Formula, Space group, Case, experimental value, Functional, Remark, Result
CaSnCl₆ (calcium tin chloride), C2/m, -, -, r2SCAN+rVV10, -, energy above the convex hull 20 meV per atom; cohesive energy per atom 3.47 eV per atom; D_calc 2.87 g cm⁻³; SOC-corrected formation energy -1.770 eV per atom
YCuHfS₄ (yttrium copper hafnium sulfide), Imma, holes, -, HSE06 + spin-orbit coupling, -, Seebeck coefficient α for a doping density of 1e+18/cm³ at 300 K 434 uV/K; Seebeck coefficient α for a doping density of 1e+19/cm³ at 300 K 243 uV/K; Seebeck coefficient α for a doping density of 1e+20/cm³ at 300 K 98 uV/K; Seebeck coefficient α for a doping density of 1e+21/cm³ at 300 K 54 uV/K
Ca₂ZrTiN₄ (calcium zirconium titanium nitride), P2/m, -, -, r²SCAN, -, energy above the convex hull 45 meV per atom; cohesive energy per atom 5.87 eV per atom; D_calc 4.60 g cm⁻³
albite (NaAlSi₃O₈), -, at a temperature of 300 K, thermal conductivity = 2.2 W/(m K) (albite), r²SCAN, -, lattice contribution to the b-axis thermal conductivity 2.0 W/(m·K); κ_ph ∥ c 1.9 W/(m·K)
Ga₂Al₂As₂O₉, Pbam, "point defect Hᵢ, growth conditions most conducive to defect formation", -, r2SCAN with HSE06 band edges, -, midgap formation energy 0.74 eV
CsPbI₂Br, Pnma, -, -, optB86b-vdW, -, E_form -1.14 eV per atom
Li3Pt2P, I41/amd, -, -, r²SCAN, -, lightness in the CIE L*a*b* color space 77; CIELAB a* -1; b* coordinate in CIELAB colour space -3; C* (CIELAB color) 3
Cs₄(O₂)F₃, C2/c, -, -, r2SCAN+rVV10, -, energy above the convex hull 58 meV per atom; cohesive energy per atom 3.50 eV per atom; D_calc 4.62 g cm⁻³
Hf-Co-Ga compound HfCoGa₂, I4mm, -, -, r²SCAN, -, n(Hf 5d) per atom summed over filled states 3.1; occupied Hf 5d band center relative to the Fermi level -2.68 eV; n(Co 3d) per atom summed over filled states 8.0; occupied Co 3d band center relative to the Fermi level -1.64 eV; n(Ga 4s) per atom summed over filled states 1.0; occupied Ga 4s band center relative to the Fermi level -7.08 eV
I-42d MgGeAs2(001) on P4/nmm BiOF(001), -, -, -, r2SCAN+rVV10 with HSE06 band edges, -, valence band offset (MgGeAs₂ relative to BiOF) 3.08 eV; conduction band offset (MgGeAs₂ relative to BiOF) 0.385 eV
Pt2CuLi, Fm-3m, -, -, PBEsol, -, volume 12.8 Å³ per atom
VNi4Ir, C2/m, -, -, r²SCAN, -, Fermi-level DOS projected onto V 3d orbitals (per eV per V atom) 1.06; Fermi-level DOS projected onto Ni 3d orbitals (per eV per Ni atom) 0.69; Fermi-level DOS projected onto Ir 5d orbitals (per eV per Ir atom) 0.90
HoMnO3, P63cm, -, volume = 12.43 Å³/atom (diffraction), PBE+D3, -, volume 12.2 Å³ per atom
Mg-In-Sn compound MgIn₅Sn₄, P4/mmm, -, -, r²SCAN, -, computed band gap with SOC 0.00 eV
amorphous Hf57La43 oxynitride with 39% N, -, -, -, r2SCAN+rVV10, a learned potential made the glass, material density 8.12 g cm⁻³
sodium nickel carbonophosphate (Na₃Ni(CO₃)(PO₄)), P2₁/m, -, -, r2SCAN+U, -, C11 118 GPa; C12 29.6 GPa; C13 53.0 GPa; C22 132 GPa; C23 56.3 GPa; C33 163 GPa
Nd2Ti2O5S2, I4/mmm, -, -, r2SCAN + spin-orbit coupling, "The undoped crystal's own electrons and holes change the coefficient by 10 μV/K or more up to 10¹⁸ per cm³ at 900 K, and the second set's often at heavier doping and lower temperature too. Those values hang on the gap, and on giving electrons and holes the same relaxation time. r2SCAN usually makes a gap too narrow. In the DFT code and without spin-orbit coupling, HSE06 gives these bands a gap of 2.02 eV", intrinsic carrier density at 600 K 2.7e+15 per cm³; intrinsic carrier density at 900 K 1.9e+17 per cm³
ilmenite-type MnNiO3, R-3, -, "ordered moment = 2.2 μB (for Mn, neutron diffraction)", MGGAC, -, maximum atom-resolved spin moment 2.750 Bohr magnetons
SmBi, Fm-3m, -, -, r2SCAN+rVV10, -, density of electronic states at ε_F 0.12 per eV per atom
Rb₃TaPo₃Se, R3m, -, -, r2SCAN+rVV10, "One compound that might be among its lowest competing phases, Ta21Po13 (structure by analogy, space group P6mm, with 136 atoms in its primitive cell), went uncalculated, so the energy above the hull may be too low", energy above the convex hull 25 meV per atom
In₃AlSb₄ (indium aluminum antimonide), I4̄2m, "point defect C_{Sb}, growth conditions most conducive to defect formation", -, r2SCAN+rVV10 with HSE06 band edges, -, "formation energy (charge 0, Fermi level at VBM) 3.05 eV; formation energy (charge -1, Fermi level at VBM) 3.07 eV"
Ag₄InGa₃Sb₄ (silver indium gallium antimonide), Pm, -, -, HSE06, -, E_form 0.10 eV per atom
ZrMnRh4Zn2, P4/mmm, -, -, r²SCAN, -, shear modulus 75.1 GPa; elastic modulus (E) 199 GPa; Poisson's ratio ν 0.32; D_calc 9.90 g cm⁻³; bulk modulus −V(∂P/∂V) 187 GPa; universal elastic anisotropy (A_U) 0.68
Cd₅ZnS₅Te, Cm, "point defect V_{S}⁰ (site 3 of 5), vs. pure elements, 36 atoms/cell", -, PBEsol, -, formation enthalpy 2.91 eV